Computed values

Within r2SCAN meta-GGA, MgRuF6 in #163 is found to have an E_hull of 9 meV/atom, a cohesion energy of 4.34 eV/atom and a volumetric mass density of 4.10 g/cc.

FrK2Ag3Sb2 in #166 was studied in r2SCAN+rVV10 shifted to the HSE06 gap, where its computed blueshift of the absorption onset from the bandgap equals 0.07 eV, its direct-transition absorption onset at α = 10 × 10⁴ cm⁻¹ equals 2.13 eV, its direct-transition absorption coefficient α(589 nm) equals 8.0 per μm and its ideal solar cell efficiency for a 0.5 μm thick absorber with direct absorption only equals 28.4 %.

C in R-3m was studied in HSE06 + SOC, where its undoped conductivity σ along lattice vector a divided by scattering time τ at 300 K equals 26 ×10¹⁸ per Ω m s, its undoped conductivity σ along lattice vector a divided by scattering time τ at 600 K equals 38 ×10¹⁸ per Ω m s, its undoped conductivity σ along lattice vector a divided by scattering time τ at 900 K equals 49 ×10¹⁸ per Ω m s, its relaxation-time-normalized electrical conductivity of the undoped crystal parallel to the c axis at 300 K equals 2.0 ×10¹⁸ per Ω m s, its relaxation-time-normalized electrical conductivity of the undoped crystal parallel to the c axis at 600 K equals 2.4 ×10¹⁸ per Ω m s and its relaxation-time-normalized electrical conductivity of the undoped crystal parallel to the c axis at 900 K equals 3.0 ×10¹⁸ per Ω m s.

Within r2SCAN meta-GGA, K2LiAlP2 in #72 is found to have a splitting of the top two valence bands of 0.46 eV.

Ti6ZnIn in #200 was studied in r2SCAN meta-GGA, where its modulus of rigidity (G) equals 69 GPa and its modulus of elasticity in tension equals 170 GPa.

PdPtSe4 in #10 was studied in r2SCAN+rVV10, where its interband contribution to ε_2 at 3 eV equals 13 and its interband contribution to ε_2 at 5 eV equals 4.2.

Within r2SCAN meta-GGA, SrCu7Zn5 in #44 is found to have a ρλ figure of merit along the worst transport axis of 13.7 ×10⁻¹⁶ Ω m².

Hf3Si in #221 was studied in r2SCAN meta-GGA, where its interband contribution to ε_2 at 3 eV equals 15 and its interband contribution to ε_2 at 5 eV equals 11.

Within r2SCAN with HSE06 band edges, C on Si's site in beta-Si3N4 in P63/m (in the growth that favours it most) is found to have a charge-state +1 formation energy (E_F at the VB maximum) of 3.94 eV, a charge-state 0 formation energy (E_F at the VB maximum) of 4.34 eV, a charge-state -1 formation energy (E_F at the VB maximum) of 8.56 eV and a charge-state -2 formation energy (E_F at the VB maximum) of 12.93 eV.

Within r2SCAN meta-GGA, Zn2Sn3O8 in #12 is found to have a Fröhlich α (electrons) of 1.11, an E_b (electron polaron) of 73 meV, an electron polaron effective mass of 0.30 m_0, an α_h of 4.01, a polaron binding energy for holes of 280 meV and a mean longitudinal optical phonon energy of 65 meV.

Ca2Ni4GeSi3 in P-4m2 was studied in r2SCAN meta-GGA, where its reflectance at 450 nm equals 44 %, its reflectance at 550 nm equals 56 %, its reflectance at 633 nm equals 64 % and its reflectance at 650 nm equals 66 %.

Pb2MnO2Cl2 in I4/mmm was studied in rVV10, where its lowest zone-center optical phonon frequency (negative if imaginary) equals 42.10 cm⁻¹.

Within r2SCAN meta-GGA, Ag2CuIn in I-4m2 is found to have a mean Bader charge on silver atoms of -0.20 e, a mean Bader charge on copper atoms of -0.02 e and a mean Bader charge on indium atoms of 0.41 e.

Within r2SCAN meta-GGA, Ba2MgAg7 in #115 is found to have a ρλ figure of merit along the worst transport axis of 22.5 ×10⁻¹⁶ Ω m².

Li2GeO3 in Cmc21 was studied in r2SCAN meta-GGA, where its root-mean-square displacement of lithium atoms along a at 298 K equals 0.107 Å, its rms displacement of Li along the b axis at 298 K equals 0.105 Å, its u_rms,∥c(Li, 298 K) equals 0.112 Å, its root-mean-square displacement of germanium atoms along a at 298 K equals 0.075 Å, its rms displacement of Ge along the b axis at 298 K equals 0.070 Å and its u_rms,∥c(Ge, 298 K) equals 0.068 Å.

Within r2SCAN meta-GGA, YPdPt2Si2 in P-3m1 is found to have a V_zz at the Si nucleus of 4.24 ×10²¹ V/m² and a Si quadrupolar asymmetry parameter η_Q of 0.00.

Ba3Zn3Bi in #176 was studied in r2SCAN meta-GGA, where its formation energy equals -0.49 eV/atom.

RbY3(CN2)5 in Pnna was studied in r2SCAN meta-GGA, where its magnetic moment equals 0.00 μ_B/atom.

Y2InCl7 in #62 was studied in r2SCAN+rVV10, where its shortest Y–Cl distance equals 2.68 Å and its shortest In–Cl distance equals 3.30 Å.

Within r2SCAN meta-GGA, Ba2Zn3Al4Si in P-4m2 is found to have an average interband ε₂ between 800 and 2500 nm of 35.

Within r2SCAN meta-GGA, SrMg5Sn2 in #71 is found to have a magnetic moment of 0.00 μ_B/atom.

Experimentally, C4H5NO4S (P-1) has a volume of 10.29 Å³/atom (150 K, diffraction). Within HSE06+D3(BJ), C4H5NO4S in P-1 is found to have a V/N of 10.2 Å^3/atom.

Ta2Te in #129 was studied in r2SCAN+rVV10, where its energy of exfoliation equals 32.8 meV/Å^2 and its exfoliation energy E_exf (dispersion term omitted) equals 9.45 meV/Å^2.

BaMgPdAg in #160 was studied in r2SCAN meta-GGA, where its formation energy equals -0.43 eV/atom.

Cs4TlBr5 in #79 was studied in DFT-LDA, where its shear modulus (VRH average) equals 8.44 GPa, its VRH-averaged elastic modulus E equals 22.44 GPa, its C11 equals 47.83 GPa, its C12 equals 13.70 GPa and its C13 equals 6.98 GPa.

Electrons in Li6UO6 in #166 was studied in r2SCAN + SOC (remark: The undoped crystal's own electrons and holes change the coefficient by 10 μV/K or more up to 10¹⁸ per cm³ at 900 K, and the second set's often at heavier doping and lower temperature too. Those values hang on the gap, and on giving electrons and holes the same relaxation time. r2SCAN usually makes a gap too narrow. HSE06 gives these bands a gap of 3.70 eV; The electrons are so heavy that they may hop rather than move in bands, which the calculation assumes), where its maximum power factor per unit relaxation time (PF/τ) at 300 K equals 0.34 ×10¹⁰ W/(m K² s), its maximum power factor per unit relaxation time (PF/τ) at 600 K equals 0.17 ×10¹⁰ W/(m K² s) and its maximum power factor per unit relaxation time (PF/τ) at 900 K equals 0.12 ×10¹⁰ W/(m K² s).

Within r2SCAN with HSE06 band edges, Al on Sn's site in TiSn9O20 in C2/m (site 2c at 0 0 0.5) (remark: further charges may be stable) is found to have a number of unpaired electrons per defect of charge 0 of 1 and a number of unpaired electrons per defect of charge -1 of 0.00.

Electrons in 3R-MoSeS in R3m was studied in r2SCAN + SOC (remark: The undoped crystal's own electrons and holes change the coefficient by 10 μV/K or more up to 10¹⁸ per cm³ at 900 K, and the second set's often at heavier doping and lower temperature too. Those values hang on the gap, and on giving electrons and holes the same relaxation time. r2SCAN usually makes a gap too narrow. HSE06 gives these bands a gap of 1.33 eV), where its absolute Seebeck coefficient S(T = 600 K) at doping level N = 1e+18 cm⁻³ equals -730 uV/K, its absolute Seebeck coefficient S(T = 600 K) at doping level N = 1e+19 cm⁻³ equals -533 uV/K, its absolute Seebeck coefficient S(T = 600 K) at doping level N = 1e+20 cm⁻³ equals -337 uV/K and its absolute Seebeck coefficient S(T = 600 K) at doping level N = 1e+21 cm⁻³ equals -157 uV/K.

Within rSCAN, KBr2Cl in R-3m is found to have a ΔE_mix vs. R-3m KBr3 and R-3m KCl3 of 65.99 meV/atom.

Within r2SCAN meta-GGA, Mg3Ir4Al7 in #12 is found to have an electronic density of states at the Fermi level N(E_F) of 0.31 per eV per atom.

Within r2SCAN meta-GGA, Sc3MnPd12 in #123 is found to have a net magnetization of 0.21 T and a DOS spin polarization at E_F of -1 %.

Within r2SCAN meta-GGA, a Hf contact on GaN(0001) is found to have an interfacial energy per unit area (γ_int) of -2.72 J/m2.